Computed values

CuBe2GaTe4 (space group I-42m) was studied in DFT-r2SCAN, where its implicit (volume expansion) part of the temperature derivative of the energy gap at 300 K equals 0.02 meV/K, its lattice expansion contribution to the zero-point renormalization of the band gap equals 6 meV and its ΔEg(300 K) from thermal expansion (incl. zero-point) equals 9 meV.

Sr3Ce2ThN6 (space group C2/m) was studied in DFT-r2SCAN, where its V/N equals 17.5 A^3/atom.

Within DFT-r2SCAN, KIn3Cr2VCl12 (space group P1) is found to have a density of 3.47 g/cm3 and a cohesive energy of 3.29 eV atom⁻¹.

K3ReF8 (space group P6_3mc) was studied in DFT-r2SCAN, where its Re–F nearest-neighbor distance equals 1.93 angstrom and its K–F nearest-neighbor distance equals 2.67 angstrom.

A neutral vacant In site (site 3 of 3) in Sc5In3N8 (space group Pmmm) (periodic cell with 32 atoms) was studied in r2SCAN+D3(BJ) (remark: doubtful: the moment doesn't fit the electron count, so bands are partly filled on this k-mesh), where its total magnetic moment per cell equals 2.844 μ_B and its maximum spin magnetic moment on a single atom equals 0.385 μ_B.

Within DFT-r2SCAN, Mg4RhGe (space group C2/c) is found to have a Rh-site Vzz of -16.0 ×10²¹ V/m², a (Vxx − Vyy)/Vzz at the Rh site of 0.20, a Ge-site Vzz of 5.37 ×10²¹ V/m², a (Vxx − Vyy)/Vzz at the Ge site of 0.36, a Ge quadrupolar coupling magnitude of 25.4 MHz and a highest ν_NQR(Ge) of 4.20 MHz.

CaZrO3 (space group Cmcm) was studied in DFT-r2SCAN, where its V/N equals 13.1 A^3/atom. Experimentally, CaZrO3 (Pm-3m) has a volume of 12.99 Å³/atom (diffraction).

Within DFT-r2SCAN, Mn3CoAl10 (space group P63/mmc) is found to have a heat of formation of -0.29 eV atom⁻¹.

LaCoIrP2 (space group I-4m2) was studied in DFT-r2SCAN, where its La-site Vzz equals -3.14 ×10²¹ V/m², its La quadrupolar coupling magnitude equals 15.6 MHz, its highest ν_NQR(La) equals 3.35 MHz, its Co-site Vzz equals -2.24 ×10²¹ V/m² and its (Vxx − Vyy)/Vzz at the Co site equals 0.03.

Within r2SCAN+rVV10, the (111) surface of H5As3O10 (space group P-1) (H-terminated, with a half layer of O, a half layer of O and O beneath) is found to have an out-of-plane displacement of outer hydrogen atoms (positive away from the slab centre) of -0.63 angstrom.

FrAs4O6Br (space group P6/mmm) was studied in r2SCAN+rVV10, where its mean atoms-in-molecules (AIM) charge on Fr equals 0.93 e, its mean atoms-in-molecules (AIM) charge on As equals 1.76 e, its mean atoms-in-molecules (AIM) charge on O equals -1.21 e and its mean atoms-in-molecules (AIM) charge on Br equals -0.70 e.

CsLiUCl5 (space group C2/c) was studied in r2SCAN+U, where its width of the fully spin-polarized energy window below the VBM equals 3.18 eV and its width of the fully spin-polarized energy window above the CBM equals 0.60 eV.

Within DFT-HSE06, VOF (space group Pnma) is found to have an a-axis length of 7.087 angstrom, a unit-cell parameter b of 3.238 angstrom and a c of 5.152 angstrom.

TiHfAu (space group P-3m1) was studied in r2SCAN+rVV10, where its average DOS within approximately ±0.2 eV of the Fermi level equals 0.993 states/eV per atom.

Within DFT-r2SCAN, ErGeS (space group P4/nmm) is found to have a heat of formation of -1.53 eV atom⁻¹.

TiNi2Al5 (space group I4/mmm) was studied in PET-OMat-S (machine-learned potential), where its softest optical mode frequency at q = 0 (negative if unstable) equals 159.5 1/cm.

MgCu2SiS4 (space group Pmn21) (-2.4% biaxial strain in the (010) plane) was studied in DFT-PBEsol, where its ε(0) equals 8.9.

LaPdAuAl2 (space group P4/nmm) was studied in DFT-r2SCAN, where its ωp equals 4.68 eV, its r.m.s. Fermi speed equals 4.98 ×10⁵ m/s, its ρλ equals 11.8 ×10⁻¹⁶ Ω m², its plasma frequency along the direction where it is lowest equals 3.60 eV, its maximum plasma frequency equals 5.13 eV and its resistivity scaling figure of merit ρλ for the best axis equals 9.57 ×10⁻¹⁶ Ω m².

A vacant Ba site in Ba4MgSi2N6 (space group Fddd) (Wyckoff site 16g, x = 0.12, y = 0.12, z = 0.47, growth conditions minimizing the defect's E_form) was studied in r2SCAN with HSE06 band edges (remark: further charges may be stable), where its E_form at the VBM (q = -1) equals 4.26 eV and its E_form at the VBM (q = -2) equals 4.97 eV.

Within DFT-r2SCAN, PbHfGe2O7 (space group C2) is found to have an average electron effective mass of 1.60 mₑ.

Within DFT-HSE06, Mn5VO12 (space group C2/m) is found to have a maximum absolute local magnetic moment on Mn (atomic-sphere integration) of 2.71 μ_B and a maximum absolute local magnetic moment on V (atomic-sphere integration) of 0.81 μ_B.

Within r2SCAN+rVV10, Sr2BiSb2 (space group Immm) is found to have an elastic shear modulus of 21.7 GPa, a modulus of elasticity of 55.8 GPa, a Poisson's ratio of 0.28, a density of 6.29 g/cm3, an inverse volume compressibility of 42.8 GPa and an elastic anisotropy (universal index) of 0.79.

Within r2SCAN+D3(BJ), Hf-site Ta in HfZrTiTe6 (space group P3m1) (sublattice concentration 1/4) is found to have an average DOS within approximately ±0.4 eV of the Fermi level of 0.381 states/eV per atom.

TlAgO(SeO4) (space group C2/c) was studied in DFT-r2SCAN, where its hull distance equals 9 meV/atom, its cohesive energy equals 3.35 eV atom⁻¹, its density equals 6.63 g/cm3 and its E_form (SOC) equals -0.627 eV atom⁻¹.

Within DFT-r2SCAN, Ni6AlSi (space group P4/mmm) is found to have an absorption cross section per unit volume of a small sphere in water from 400 to 700 nm of 20 μm²/μm³ and an absorption cross section per unit volume of a small sphere in water from 700 to 1350 nm of 4.1 μm²/μm³.

SrIn2P2 (space group P6_3/mmc) was studied in G₀W₀@r2SCAN, where its calculated direct–fundamental quasiparticle gap difference (G₀W₀, electron–hole interaction neglected) equals 0.00 eV.

Within DFT-r2SCAN, Eu5Al9 (space group R-3m) is found to have a density of 5.14 g/cm3, an E_hull (compound itself excluded from the hull) of 16 meV/atom, a cohesive energy of 3.50 eV atom⁻¹ and a density of states at the Fermi energy of 0.73 per eV per atom.

Within DFT-PBEsol, BaSiSe3 (space group C2/m) is found to have a Debye temperature from elastic constants of 168.2 K.

CuScZrSe4 (space group Imma) was studied in HSE06 with spin–orbit coupling, where its intrinsic conductivity normalised by the relaxation time τ at 300 K equals 0.0024 ×10¹⁸ per Ω m s, its intrinsic conductivity normalised by the relaxation time τ at 600 K equals 0.13 ×10¹⁸ per Ω m s and its intrinsic conductivity normalised by the relaxation time τ at 900 K equals 0.64 ×10¹⁸ per Ω m s.

Within r2SCAN+rVV10, K3LiNp2Te6 (space group C2/m) is found to have a me*[100] of 44 mₑ.

Rb2LaUSe4 (space group P2/m) was studied in r2SCAN+rVV10 shifted to the HSE06 gap, where its high-frequency relative permittivity equals 6.08 and its theoretical maximum power conversion efficiency of a 0.5 μm thick solar cell from direct absorption equals 29.1 %.

Within HSEsol, β-pyrochlore CsOs2O6 is found to have a total magnetic moment per atom of 0.03 Bohr magnetons per atom.